compound  symmetry  system  functional  remark  result  lab value
hcp Ag  P63/mmc  -  PBEsol  -  ρ_calc 10.75 g/cm³; mean NN distance 2.853 Å; unit cell dimension a 2.853 Å; lattice constant c 4.728 Å; avg. NN distance at the Ag site (12 neighbors) 2.867 Å  a = 2.93, c = 4.79 Å (diffraction); Ag (cubic close-packed, Fm-3m): density 10.5 g/cm³
ThRu3B2  P6/mmm  spin polarization neglected  r²SCAN  -  bulk modulus B_0 243 GPa  -
KZr2N3  I4/mmm  -  PBE  -  ρ_calc 4.58 g/cm³; energy relative to competing phases -100 meV atom⁻¹; E_coh per atom 6.15 eV atom⁻¹  -
NaSnF  P4/mmm  -  r2SCAN+rVV10  -  α_sol (flat surface) 34 %; plasmonic quality factor −ε_1/ε_2 at 633 nm 3.65; reflectance R at λ = 633 nm 63 %; visible light transmittance of a film 10 nm thick 57 %; ΔR between polarizations at 633 nm 84 points  -
orthorhombic yttrium orthocobaltite  -  -  r²SCAN  without LO-TO splitting  maximum zone-center phonon frequency (no LO-TO splitting) 652 cm^-1  -
MnH3AsO6  P1  -  r2SCAN+rVV10  -  ρ_calc 3.97 g/cm³; energy relative to competing phases 19 meV atom⁻¹; E_coh per atom 4.18 eV atom⁻¹  -
LiSr2CuH6  Fm-3m  -  r2SCAN+rVV10  -  maximum zone-center phonon frequency without the nonanalytic correction 1285 cm^-1  -
PaNi2B2  C2/c  -  r²SCAN  -  ρ_calc 10.26 g/cm³; energy relative to competing phases 75 meV atom⁻¹; E_coh per atom 6.09 eV atom⁻¹; DOS at the Fermi level 0.70 per eV per atom  -
KF2  I4/mmm  -  r2SCAN+rVV10  -  ρ_calc 2.54 g/cm³; energy relative to competing phases 31 meV atom⁻¹; E_coh per atom 2.96 eV atom⁻¹  -
Rb2PbSnPo4  I-42m  -  r2SCAN+rVV10  -  bulk modulus B_0 18 GPa  -
diamond cubic elemental tin  -  -  PBEsol  without LO-TO splitting  maximum zone-center phonon frequency (no LO-TO splitting) 182 cm^-1  Sn (alpha (diamond cubic), Fd-3m): highest zone-centre phonon 196.7 cm⁻¹ (film, 300 K, Raman mapping)
PbAl2SnO6  I-42m  -  revPBE+D3(BJ)  -  electron effective mass m* 0.71 m₀  -
antifluorite dilithium oxide  -  -3% biaxial strain parallel to (001)  GLLB-SC  -  calculated electronic band gap 9.25 eV  unstrained Li2O (Fm-3m): band gap 8.0 eV
Na4NI  P-6m2  -  PBE0  -  calculated electronic band gap 0.52 eV  -
gold (Au)  -  -  r²SCAN  -  electron-phonon coupling constant λ 0.208; mean free path of electrons at room temperature 30.54 nm  electron–phonon coupling constant 0.13 (femtosecond pump-probe reflectivity)
kesterite copper magnesium tin sulfide  -  +2% biaxial strain parallel to (001)  PBE  -  unit cell dimension a 5.620 Å; lattice constant c 10.87 Å; ρ_calc 3.855 g/cm³; mean NN distance 2.370 Å; min. Mg–1NN distance 2.472 Å; first-shell Mg bond distance (max.) 2.472 Å  -
Mn2SiB2  Cmmm  -  PBEsol  -  formation energy from the elements -0.42 eV atom⁻¹  -
stannite-type Cu2ZnSiTe4  -  -  r²SCAN  -  calculated min. direct gap 0.58 eV  band gap 1.47 eV (tetragonal)
CsAu3Tl2As2  R-3m  -  r2SCAN+rVV10  -  ρ_calc 9.84 g/cm³; energy relative to competing phases 21 meV atom⁻¹; E_coh per atom 3.12 eV atom⁻¹  -
Al2PSb  P-4m2  -1.2% uniaxial strain along [110]  PBEsol+D3(BJ)  -  strain energy 0.722 meV atom⁻¹; uniaxial stress σ (positive in tension) -0.765 GPa  -
potassium magnesium hydride (KMgH3)  Pm-3m  -  r²SCAN  -  atomic volume 12.7 Å³/atom  volume 13.04 Å³/atom (diffraction)
MnB2O4  P21  double counting: following, kelvin: 600  PBEsol+DMFT at 600 K  -  proportion of states on the magnetic ions at the poorer edge of the DMFT band gap, defined as 0 if the gap is absent or set by a broad band 61 %; mean persistent Mn moment (DMFT) 4.9 μ_B  -
chromium dichloride (CrCl2)  Immm  double counting: following, kelvin: 600  PBEsol+DMFT at 600 K  -  proportion of states on the magnetic ions at the poorer edge of the DMFT band gap, defined as 0 if the gap is absent or set by a broad band 74 %; mean persistent Cr moment (DMFT) 4.0 μ_B  -
2H-copper(I) gallium oxide  -  -  PBEsol  -  unit cell dimension a 2.971 Å; lattice constant c 11.41 Å  -
Ge2SiN4  P21/m  -  PBEsol  -  calculated minimum direct energy gap 2.813 eV  -
BiHgO2I  P21/m  -  HSE06  -  calculated electronic band gap 2.83 eV  -
MgBe2As2  P-3m1  -  r2SCAN+rVV10  -  magnetic moment 0.00 μ_B/atom  -
Si  P3121  -  HSE06  -  calculated min. direct gap 2.11 eV  Si (phase not stated): smallest direct gap 3.4 eV (4 K)
cubic BaF2  Fm-3m  -  PBEsol  -  electron effective mass m* 0.48 m₀  -
potassium monouranate (K2UO4)  I4/mmm  -  r2SCAN+rVV10  -  magnetic moment 0.00 μ_B/atom  -
Rb2Mn3S4  C222  -  PBE  -  ρ_calc 3.56 g/cm³; energy relative to competing phases 4 meV atom⁻¹; E_coh per atom 3.77 eV atom⁻¹  Rb2Mn3S4 (orthorhombic, Cs2Mn3S4 type, Ibam): density 3.42 g/cm³ (single crystal, X-ray)
LaEu2P2  P-3m1  -  r²SCAN  -  ρ_calc 5.28 g/cm³; energy relative to competing phases 40 meV atom⁻¹; E_coh per atom 4.38 eV atom⁻¹; DOS at the Fermi level 0.69 per eV per atom  -